Simulation summary

BaAs<sub>2</sub>F<sub>8</sub> [C2/m, #12] by r2SCAN+rVV10 -> formation energy relative to the convex hull 36 meV atom⁻¹, cohesive energy 4.20 eV atom⁻¹, volumetric mass density 4.55 g/cc
SrCaZnP<sub>2</sub> [Cmc2<sub>1</sub>, #36], n-type carriers by HSE06 with spin–orbit coupling -> Seebeck coefficient (1e+18 cm⁻³ doping, 900 K) -558 uV/K, Seebeck coefficient (1e+19 cm⁻³ doping, 900 K) -405 uV/K, Seebeck coefficient (1e+20 cm⁻³ doping, 900 K) -208 uV/K, Seebeck coefficient (1e+21 cm⁻³ doping, 900 K) -52 uV/K
SiGe (90.625% Ge)/Si<sub>0.34375</sub>Ge<sub>0.625</sub>Sn<sub>0.03125</sub> heterostructure on Si<sub>0.15625</sub>Ge<sub>0.84375</sub>(001) by HSE06 with spin–orbit coupling -> conduction band lineup (Si<sub>0.34375</sub>Ge<sub>0.625</sub>Sn<sub>0.03125</sub> measured from Si<sub>0.09375</sub>Ge<sub>0.90625</sub>) -0.113 eV, valence band lineup (Si<sub>0.09375</sub>Ge<sub>0.90625</sub> measured from Si<sub>0.34375</sub>Ge<sub>0.625</sub>Sn<sub>0.03125</sub>) 0.152 eV, theoretical band gap E<sub>g</sub> of Si<sub>0.09375</sub>Ge<sub>0.90625</sub> 0.810 eV, theoretical band gap E<sub>g</sub> of Si<sub>0.34375</sub>Ge<sub>0.625</sub>Sn<sub>0.03125</sub> 0.848 eV
GdCuSnSe<sub>3</sub> [Cmcm, #63] by r²SCAN -> occupied Sn 5s band centre relative to the VBM -5.96 eV, n(Sn 5p) per atom summed over filled states 1.5, n(Se 4p) per atom summed over filled states 4.7, occupied Se 4p band centre relative to the VBM -2.81 eV
tetragonal rubidium azide (112)/orthorhombic iron diselenide (101) by r2SCAN+rVV10 -> work of separation 0.448 J m-2, shortest nearest-neighbor distance across the interface 1.99 Å, interface dipole -2.04 eV
germanium diphosphide [Pa-3, #205], at 16 GPa by MACE-MPA-0 (machine-learned potential) -> cell volume per atom 16 Å³/atom
MgInAlSe<sub>4</sub> [I-4, #82], +0.5% biaxial strain in the (110) plane by r²SCAN -> lowest q = 0 optical phonon frequency ν<sub>opt</sub> (minus sign if imaginary) 70.63 cm⁻¹, average electronic part of the relative permittivity 5.308, long-wavelength index of refraction (isotropic average) 2.304
Si<sub>6</sub>CSn<sub>4</sub>Ge [P1, #1], Sb<sub>Sn</sub> defect (site 2 of 4), 1 in 12 by r²SCAN -> energy of substitution 0.5 eV
Sn<sub>2</sub>HfF<sub>8</sub> [C2/m, #12], isolated sheet, 2 layers by WC (remark: doubtful) -> electron effective mass 2.13 m₀
Rb2AgCl [Cmcm] by GAM -> cell volume per atom 41 Å³/atom
Nb<sub>2</sub>Se [P4/nmm, #129] by rVV10 -> cell volume per atom 20 Å³/atom; vs experiment: Nb2Se (C2/m): volume = 18.51 Å³/atom (diffraction)
Al<sub>7</sub>As<sub>2</sub>Sb<sub>5</sub> [R3m, #160], -1% uniaxial strain along [11-20] by r²SCAN -> lowest q = 0 optical phonon frequency ν<sub>opt</sub> (minus sign if imaginary) 32.95 cm⁻¹
Cs<sub>2</sub>MnSnBr<sub>6</sub> [Fm-3m, #225] by r2SCAN+U+rVV10 -> cell volume per atom 35 Å³/atom
Pt<sub>6</sub>SbAsTe<sub>2</sub> [R3m, #160] by r2SCAN+D4 -> volumetric mass density 13.37 g/cc, decomposition energy (negative if stable) 56 meV atom⁻¹, DOS at the Fermi level 0.35 per eV per atom
DyOsB<sub>2</sub> [Pnma, #62] by r²SCAN -> ε<sub>1</sub> at 633 nm 9.0, imaginary dielectric function ε<sub>2</sub>(633 nm) 19
magnesium hexafluorotitanate [R-3, #148], n-type carriers by HSE06 with spin–orbit coupling (remark: The electrons are so heavy that they may hop rather than move in bands, which the calculation assumes) -> Seebeck coefficient (1e+18 cm⁻³ doping, 900 K) -938 uV/K, Seebeck coefficient (1e+19 cm⁻³ doping, 900 K) -740 uV/K, Seebeck coefficient (1e+20 cm⁻³ doping, 900 K) -542 uV/K, Seebeck coefficient (1e+21 cm⁻³ doping, 900 K) -342 uV/K
TiTa2RhAl8 [Pmm2] by r²SCAN -> formation energy -0.4 eV atom⁻¹
Fm-3m KH(100) on Fm-3m MgO(100) by r2SCAN+rVV10 -> work of separation 0.273 J m-2, shortest nearest-neighbor distance across the interface 2.30 Å, interface dipole -0.837 eV
Ba<sub>2</sub>FeRuO<sub>6</sub> [Fm-3m, #225] by r2SCAN+U -> bulk elastic modulus 162 GPa
Sc8Ge3Te4S [R-3m] by r²SCAN -> volume-normalised absorption cross-section of a small spherical particle in water over 400–700 nm 15 μm²/μm³, volume-normalised absorption cross-section of a small spherical particle in water over 700–1350 nm 5.2 μm²/μm³
Gd<sub>6</sub>WO<sub>12</sub> [R-3, #148], at 600 K by r²SCAN -> frequency at 50% cumulative lattice thermal conductivity 49 cm⁻¹, frequency at 90% cumulative lattice thermal conductivity 168 cm⁻¹
ordered Ga<sub>0.25</sub>Al<sub>0.75</sub>P [P-43m, #215], at 600 K by r²SCAN -> median mean free path of heat carriers 92 nm, median phonon group velocity (heat-carrying modes) 3.7 km/s, median τ of heat-carrying phonons 23 ps
HgGeF<sub>6</sub> [R-3, #148] by r²SCAN -> n(Hg 5d) per atom summed over filled states 9.9, occupied Hg 5d band centre relative to the VBM -2.99 eV, n(Ge 4s) per atom summed over filled states 0.5, occupied Ge 4s band centre relative to the VBM -7.15 eV, n(Ge 4p) per atom summed over filled states 0.7, occupied Ge 4p band centre relative to the VBM -4.11 eV
GeSiS<sub>3</sub> [P2<sub>1</sub>/c, #14], Ga<sub>Ge</sub> defect by HSE06 -> (+/0) charge transition level above the VBM 1.30 eV, (+/0) charge transition level below the CBM 1.60 eV, (0/−) charge transition level above the VBM 1.41 eV, (0/−) charge transition level below the CBM 1.49 eV